crystal  symmetry  system  method  atomic volume [A^3/atom]  measured
iridium trifluoride  R-3c  -  r2SCAN  12.2  volume 12.13 Å³/atom (diffraction)
TiNbN2  P-6m2  -  PBE  10.4  -
BaSbS3  P21/c  -  r2SCAN+rVV10  27.6  -
NaCuTe  P63/mmc  -  r2SCAN+rVV10  23.3  NaCuTe (P4/nmm): volume 22.73 Å³/atom (diffraction)
Ga(NH2)F2  C2/m  -  HSE06+D3  10.5  -
CsTlF2  R-3m  -  r2SCAN  24.2  -
Ag2Sr8Se9  R-3m  -  PBE  29.6  -
Ge2Si  I41/amd  +3% biaxial strain in the (001) plane  PBE  23.6  -
AlTiCN  P3m1  -  r2SCAN  11.0  -
zinc selenocyanate  P212121  -  r2SCAN  23.0  -
orthorhombic copper(II) selenide  -  -  r2SCAN+rVV10  19.3  CuSe (P63/mmc): volume 19.31 Å³/atom (diffraction)
Nd4O5Te  I-4  -  PBE  19.1  -
PrPdCd4  Cmmm  -  r2SCAN  22.5  -
CsCl-type CuPd  -  -  r2SCAN  13.2  volume 13.34 Å³/atom (diffraction)
Zr2InN  P63/mmc  -  r2SCAN  17.5  -
MgZn2O3  P3m1  +1.5% uniaxial strain along [0001]  PBEsol  11.9  -